Within r²SCAN, LaPt10Bi (Pmmm) is found to have a density of states at the Fermi energy of 0.66 per eV per atom.
melt-quenched amorphous aluminum boron zirconium oxide (Al0.5B0.45Zr0.05O1.525) was studied in r2SCAN+rVV10 (remark: a learned potential made the glass), where its harmonic lattice specific heat C_V at 100 K equals 0.253 J/g·K, its harmonic lattice specific heat C_V at 150 K equals 0.415 J/g·K, its harmonic lattice specific heat C_V at 200 K equals 0.558 J/g·K, its harmonic lattice specific heat C_V at 250 K equals 0.679 J/g·K, its harmonic lattice specific heat C_V at room temperature equals 0.779 J/g·K and its harmonic lattice specific heat C_V at 400 K equals 0.930 J/g·K.
Within r²SCAN, MnAsS (Pmn21) is found to have a N_3d(E_F) of Mn in states/(eV·Mn atom) of 0.32, a N_4s(E_F) of As in states/(eV·As atom) of 0.013, a N_4p(E_F) of As in states/(eV·As atom) of 0.43 and a N_3p(E_F) of S in states/(eV·S atom) of 0.10.
RhZnGa4 (I4/mcm) was studied in r²SCAN, where its average Rh Bader charge equals -1.03 e, its average Zn Bader charge equals 0.23 e and its average Ga Bader charge equals 0.20 e.
the (110) Zr2PdGa surface (P4/mmm) (thickness t = 4.3 Å) was studied in r²SCAN, where its workfunction equals 3.7 eV.
Within HISS+SOC, BeIn2SnAs2P2 (C2) (external pressure of 1 GPa) is found to have a softest optical mode frequency at q = 0 (negative if unstable) of 81.14 cm⁻¹.
Within r2SCAN+U, CuNiRhO4 (Imma) is found to have a zz component of the Cu electric-field-gradient tensor in its principal axis system of -15.7 ×10²¹ V/m², a η of the EFG at Cu of 0.05, an absolute value of the nuclear quadrupole coupling constant of copper of 83.5 MHz, a highest pure quadrupole resonance frequency of copper of 41.8 MHz, a zz component of the Ni electric-field-gradient tensor in its principal axis system of 0.84 ×10²¹ V/m² and a η of the EFG at Ni of 0.34.
Within GGA-PBEsol, the (100) LaPtGe3 surface (P2/m) (thickness t = 12.7 Å) is found to have a surface energy σ of 1.2 J/m2.
Within r²SCAN, DyIrGe (Pnma) is found to have a bulk modulus of 148 GPa.
C4H6CuO6 (P21/c) was studied in HSE06, where its theoretical electronic band gap equals 4.2 eV.
Mn2NbGa (Fm-3m) was studied in r²SCAN, where its real part of the dielectric function at 633 nm equals -0.87 and its Im(ε) at 633 nm equals 21.
Zr2CoPt (Amm2) was studied in r²SCAN, where its bulk modulus equals 153 GPa.
Cu2CdGeSSe3 (Cm) was studied in HSE06, where its formation enthalpy equals -0.5 eV atom⁻¹.
Within r²SCAN, Sr2Rh3PtGa4 (P-4m2) is found to have a zz component of the Sr electric-field-gradient tensor in its principal axis system of 0.27 ×10²¹ V/m², a η of the EFG at Sr of 0.23, an absolute value of the nuclear quadrupole coupling constant of strontium of 1.98 MHz and a highest pure quadrupole resonance frequency of strontium of 0.329 MHz.
Within r²SCAN, SrAs2O6 (P-31m) is found to have a high-frequency relative permittivity of 3.26, an ionic dielectric constant of 6.34, a refr. index of 1.81, a n_max − n_min of 0.155, a below-bandgap Fresnel reflectance of 0.083 and an electronic dipole polarizability of 11.5 Å³ per formula unit.
Within GGA-PBEsol, In4Ga3AlP8 (P-4m2) is found to have a polycrystalline transverse sound velocity of 3.034 km/s and a Debye temperature derived from elastic moduli of 355.4 K.
ZnMo2O4 (P1) was studied in r2SCAN+U shifted to the HSE06 gap, where its 589 nm refractive index for polarization 20° off the c-axis equals 2.36, its index of refraction at 589 nm along a principal axis tilted 53° from a equals 2.37 and its refractive index at 589 nm for light polarized at 34° to b equals 2.39.
C22H26Br2CuN2O4 (P-1) was studied in r2SCAN+rVV10 shifted to the HSE06 gap, where its refractive index extrapolated to infinite wavelength equals 1.77, its high-frequency relative permittivity equals 3.13, its refractive index at 589 nm equals 1.81, its long-wavelength Δn equals 0.402, its birefringence at a wavelength of 589 nm equals 0.460 and its constringence equals 23.
Within r2SCAN+SOC, ordered Zn0.6Hg0.4Te (R3m) (remark: doubtful: it includes the strain energy of another functional's geometry) is found to have a formation enthalpy of -0.4 eV atom⁻¹.
Tl2Hg3Te4 (C2/c) (r2SCAN+rVV10 optimized structure) was studied in evGW0, where its theoretical E_g (direct) equals 1.49 eV. Experiment gives it an optical gap of 0.9 eV (at an unstated temperature).
UCo2 (Fd-3m) was studied in r²SCAN, where its Fermi-level density of states g(E_F) in the presence of SOC equals 0.91 per eV per atom.
Within r2SCAN with HSE06 band edges, a vanadium-for-La substitution in LaAgOTe (P4/nmm) (remark: further charges may be stable) is found to have a free-to-bound emission linewidth at room temperature (electron capture in charge state 0) of 0.55 eV.
BaIr4Sn6 (I-42m) was studied in r²SCAN, where its stiffness matrix element C11 equals 225 GPa, its stiffness matrix element C12 equals 58.4 GPa, its stiffness matrix element C13 equals 73.1 GPa, its stiffness matrix element C33 equals 254 GPa, its stiffness matrix element C44 equals 68.7 GPa and its stiffness matrix element C66 equals 13.3 GPa.
Within HISS, a thin (110)-oriented layer of BaInTaO5 (~11 Å thick, indexed on the ordered crystal's axes, outermost Ba replaced by Ca) is found to have a theoretical smallest direct gap of 5.131 eV.
Within r2SCAN+rVV10, Rb2Tl3InCl6 (C2/m) is found to have an average Rb Bader charge of 0.85 e, an average Tl Bader charge of 0.73 e, an average In Bader charge of 0.78 e and an average Cl Bader charge of -0.78 e.
Within r2SCAN+rVV10, the (110) AuSbTe surface (C2/c) (terminated by AuTe over Sb) is found to have a mean of the two principal surface stresses (tension positive) of 0.2 N/m.
Within r2SCAN+U, NiV3O8 (P1) is found to have an average vibrational frequency of the nickel atoms of 229 cm⁻¹, an average vibrational frequency of the vanadium atoms of 336 cm⁻¹ and an average vibrational frequency of the oxygen atoms of 446 cm⁻¹.
Within HSE06, the O vacancy in X2-Y2SiO5 (8f site, fractional coordinates 0.09, 0.5, 0.14) (remark: further charges may be stable) is found to have a (+2/0) thermodynamic transition level above the valence band edge of 3.71 eV, a (+2/0) thermodynamic transition level below the conduction band edge of 2.79 eV, a (0/−1) thermodynamic transition level above the valence band edge of 6.14 eV and a (0/−1) thermodynamic transition level below the conduction band edge of 0.36 eV.
the (112) GeH3Cl surface (Cmc21) was studied in r2SCAN+rVV10, where its surface energy σ equals 0.2 J/m2.
Within r²SCAN, ReFeSi (Ama2) (remark: not an altermagnet) is found to have a maximum spin polarization of the current over all directions of 0.00 %, a max. AM spin splitting of 0.00 eV and a mean altermagnetic spin-splitting energy ⟨ΔE⟩ of 0.000 eV.
A neutral O interstitial in TaAu2Cu (P4/mmm) (periodic cell with 32 atoms) was studied in r²SCAN, where its maximum change in position of a host atom equals 0.540 Å.
Within WC, Ta2GaB (R3m) (on the lattice of Ta2GaC) is found to have a theoretical electronic band gap of 0.0 eV.